Computed values

Task: estimate the r2SCAN meta-GGA result for ZrMn6Ge6 [P6/mmm] (remark: without LO-TO splitting).
Answer: highest-frequency Γ mode without LO–TO splitting 354 cm^-1

Task: estimate the HSE06 hybrid DFT result for Rh₂Ni₂Mg₃In [Fmmm, No. 69] (+3% biaxial strain in the (100) plane) (remark: without LO-TO splitting).
Answer: highest-frequency Γ mode without LO–TO splitting 307 cm^-1

Q: What does r2SCAN meta-GGA give for PbBi2Ta2O9 [Cmcm] (remark: has imaginary modes; without LO-TO splitting)?
A: The highest-frequency Γ mode without LO–TO splitting is 920 cm^-1.

Task: estimate the r2SCAN+rVV10 result for Al7Te10 [R32] (remark: without LO-TO splitting).
Answer: highest-frequency Γ mode without LO–TO splitting 399 cm^-1

Task: estimate the SevenNet-0+D3(BJ) (machine-learned potential) result for KAg₂PCl₆ [R3, No. 146] (remark: doubtful: it relaxed to a cell whose proportions differ from the given one's by over 8%; without LO-TO splitting).
Answer: highest-frequency Γ mode without LO–TO splitting 452 cm^-1

Q: What does Stillinger-Weber (force field) give for Cd₄Hg₄Se₇Te [Pmm2, No. 25] (remark: without LO-TO splitting)?
A: The highest-frequency Γ mode without LO–TO splitting is 241 cm^-1.

Q: What does GFN1-xTB (tight binding) give for graphite (C) [P6₃/mmc, No. 194] (+1% uniaxial strain along [1-100]) (remark: without LO-TO splitting)?
A: The highest-frequency Γ mode without LO–TO splitting is 1499 cm^-1.
In the lab, unstrained C (hexagonal graphite, P63/mmc) shows a highest zone-centre phonon of 1588 cm⁻¹ (infrared spectroscopy).

Task: estimate the HSE06+D3(BJ) result for monoclinic CBr₄ (at 6 GPa) (remark: without LO-TO splitting).
Answer: highest-frequency Γ mode without LO–TO splitting 721 cm^-1

Q: What does r2SCAN meta-GGA give for AgSb₃S₅ [C2/m, No. 12] (remark: has imaginary modes; without LO-TO splitting)?
A: The highest-frequency Γ mode without LO–TO splitting is 328 cm^-1.

Task: estimate the DFT-LDA result for Ta₂CrCu [Fm-3m, No. 225] (remark: without LO-TO splitting).
Answer: highest-frequency Γ mode without LO–TO splitting 241 cm^-1

Q: What does HSE06 hybrid DFT give for HgZn4Te5 [R3m] (+3% uniaxial strain along [1-100]) (remark: without LO-TO splitting)?
A: The highest-frequency Γ mode without LO–TO splitting is 193 cm^-1.

Q: What does HSE06 hybrid DFT give for LiInTe₂ [P-3m1, No. 164] (at 6 GPa) (remark: without LO-TO splitting)?
A: The highest-frequency Γ mode without LO–TO splitting is 307 cm^-1.

Task: estimate the DFT (PBEsol) result for Sr₂AlTaO₆ [R-3, No. 148] (remark: without LO-TO splitting).
Answer: highest-frequency Γ mode without LO–TO splitting 856 cm^-1

Task: estimate the HSE06 hybrid DFT result for CdZn₄Se₅ [R3m, No. 160] (-1.5% biaxial strain in the (0001) plane) (remark: without LO-TO splitting).
Answer: highest-frequency Γ mode without LO–TO splitting 244 cm^-1

Task: estimate the SOGGA11 result for CdHgSe₂ [P3m1, No. 156] (remark: without LO-TO splitting).
Answer: highest-frequency Γ mode without LO–TO splitting 167 cm^-1

Task: estimate the r2SCAN meta-GGA result for Ca₂Bi₂O₅ [P-1, No. 2] (remark: without LO-TO splitting).
Answer: highest-frequency Γ mode without LO–TO splitting 640 cm^-1

Task: estimate the r2SCAN meta-GGA result for Y₂Ti₃O₉ [Pnma, No. 62] (remark: has imaginary modes; without LO-TO splitting).
Answer: highest-frequency Γ mode without LO–TO splitting 833 cm^-1

Q: What does HSE06+D3(BJ) give for SiCl₂F₃I [Cmce, No. 64] (at 0.5 GPa) (remark: without LO-TO splitting)?
A: The highest-frequency Γ mode without LO–TO splitting is 1033 cm^-1.

Q: What does HSE12s give for SrNi₂Si₂ [I4/mmm, No. 139] (-3.6% biaxial strain in the (001) plane) (remark: without LO-TO splitting)?
A: The highest-frequency Γ mode without LO–TO splitting is 373 cm^-1.

Task: estimate the PET-OMat-S (machine-learned potential) result for Sc₂SbBi [P6₃/mmc, No. 194] (remark: without LO-TO splitting).
Answer: highest-frequency Γ mode without LO–TO splitting 235 cm^-1

Task: estimate the SevenNet-l3i5 (machine-learned potential) result for YMoSn [P4/nmm, No. 129] (remark: doubtful: it relaxed to a cell whose proportions differ from the given one's by over 8%; without LO-TO splitting).
Answer: highest-frequency Γ mode without LO–TO splitting 169 cm^-1

Q: What does DFT (PBEsol) give for InGaAl2N4 [R-3m] (at 10 GPa) (remark: without LO-TO splitting)?
A: The highest-frequency Γ mode without LO–TO splitting is 755 cm^-1.

Q: What does r2SCAN+rVV10 give for BaAg₂S₂ [I4₁/amd, No. 141] (remark: without LO-TO splitting)?
A: The highest-frequency Γ mode without LO–TO splitting is 337 cm^-1.

Task: estimate the r2SCAN meta-GGA result for InGa₃Al₂Sb₆ [Cm, No. 8] (remark: without LO-TO splitting).
Answer: highest-frequency Γ mode without LO–TO splitting 318 cm^-1